Calculated properties

At the r2SCAN+rVV10 level, Nb4Si3GeS4 (I-42m, No. 121) (remark: without LO-TO splitting) shows an ω_max(Γ) of 467 cm^-1.

At the PET-OMAD-S (machine-learned potential) level, ordered Hf3Ge0.5Si0.5 (Pm-3, No. 200) (remark: without LO-TO splitting) shows an ω_max(Γ) of 216 cm^-1.

According to DFT-r2SCAN, K5La4Si4O16F (I-4) (remark: without LO-TO splitting) has an ω_max(Γ) of 939 cm^-1.

Experimentally, unstrained GaCuO2 (rhombohedral delafossite, R-3m) has a highest zone-centre phonon of 729 cm⁻¹ (Raman spectroscopy). According to DFT-PBEsol, delafossite GaCuO2 (R-3m, No. 166) (-0.8% strain applied along the [0001] axis) (remark: without LO-TO splitting) has an ω_max(Γ) of 717 cm^-1.

According to DFT-PBEsol, Y2CSe (P6_3/mmc, No. 194) (remark: without LO-TO splitting) has an ω_max(Γ) of 519 cm^-1.

According to DFT-r2SCAN, SrAsF5 (Pbcm, No. 57) (remark: without LO-TO splitting) has an ω_max(Γ) of 603 cm^-1.

At the MACE-MPA-0 (machine-learned potential) level, the cobalt boride CoB (Pnma, No. 62) (biaxially strained by -3% in the (010) plane) (remark: without LO-TO splitting) shows an ω_max(Γ) of 686 cm^-1.

According to PET-OMAD-S (machine-learned potential), NiAl (Pmmn) (remark: without LO-TO splitting) has an ω_max(Γ) of 359 cm^-1.

At the DFT-PBEsol level, GeSi8C (R3m, No. 160) (under an applied pressure of 8 GPa) (remark: without LO-TO splitting) shows an ω_max(Γ) of 753 cm^-1.

At the EAM (force field) level, Fe7Al2 intermetallic (P-3m1, No. 164) (+3.6% equibiaxial strain in (0001), other strain components zero) (remark: without LO-TO splitting) shows an ω_max(Γ) of 309 cm^-1.

At the r2SCAN+U level, YCrTiO5 (Pbam) (remark: without LO-TO splitting) shows an ω_max(Γ) of 885 cm^-1.

According to DFT-r2SCAN, In2Ga2AlN5 (Imm2) (remark: without LO-TO splitting) has an ω_max(Γ) of 714 cm^-1.